triclinic Au2 S3 Se1 Sn1 Zn1 in P1, triclinic; r2SCAN (remark: without LO-TO splitting); ω_max(Γ) 343 cm-1
BaLa2O4 in Fd-3m; HSE06 (remark: without LO-TO splitting); ω_max(Γ) 495 cm-1
cubic gallium orthoniobate (GaNbO₄) in F4̄3m, cubic; MACE-MPA-0 (machine-learned potential) (remark: without LO-TO splitting); ω_max(Γ) 918 cm-1
hcp Hf in P63/mmc, +1% biaxial strain in the (10-10) plane; r2SCAN (remark: without LO-TO splitting); ω_max(Γ) 87 cm-1
trigonal Se in P3121; rev-vdW-DF2 (remark: without LO-TO splitting); ω_max(Γ) 203 cm-1 [measured: highest zone-centre phonon = 237 cm⁻¹ (trigonal, A1 mode, Raman scattering)]
monoclinic Ir2 S5 Sn1 in P2/m, monoclinic; r²SCAN+rVV10 (remark: without LO-TO splitting); ω_max(Γ) 464 cm-1
monoclinic C₂H₈N₄O₃ in P2₁/c, monoclinic, at 1 GPa; r²SCAN+D3(BJ) (remark: without LO-TO splitting); ω_max(Γ) 3527 cm-1
Nb2GaC MAX phase in P63/mmc, +1.5% biaxial strain in the (0001) plane; MACE-MPA-0 (machine-learned potential) (remark: without LO-TO splitting); ω_max(Γ) 491 cm-1
trigonal tellurium (Te) in P3₁21, trigonal, at 0.5 GPa; PBEsol (remark: without LO-TO splitting); ω_max(Γ) 126 cm-1 [measured: Te (P3221) at ambient pressure: highest zone-centre phonon = 141 cm⁻¹ (Raman at room temperature)]
LiSr2CuO4 in P4/mmm; N12 (remark: without LO-TO splitting); ω_max(Γ) 584 cm-1
monoclinic Bi2 O9 Ti3 in C2/c, monoclinic; r²SCANh (remark: without LO-TO splitting); ω_max(Γ) 944 cm-1
orthorhombic O3 Pt1 Sr1 in Cmcm, orthorhombic; r2SCAN (remark: without LO-TO splitting); ω_max(Γ) 635 cm-1
Ga2AlBP4 in P-42m; GFN1-xTB (tight binding) (remark: without LO-TO splitting); ω_max(Γ) 461 cm-1
tetragonal Fe1 Ga2 Te4 in P4̄2m, tetragonal; r2SCAN (remark: not the ground state; without LO-TO splitting); ω_max(Γ) 227 cm-1
HfNbSi in Ima2; HSE06 (remark: without LO-TO splitting); ω_max(Γ) 383 cm-1
tetragonal P2 Ru2 Y1 in I4/mmm, tetragonal, shear strain of +2.25% between the [100] and [001] directions; PBEsol (remark: without LO-TO splitting); ω_max(Γ) 437 cm-1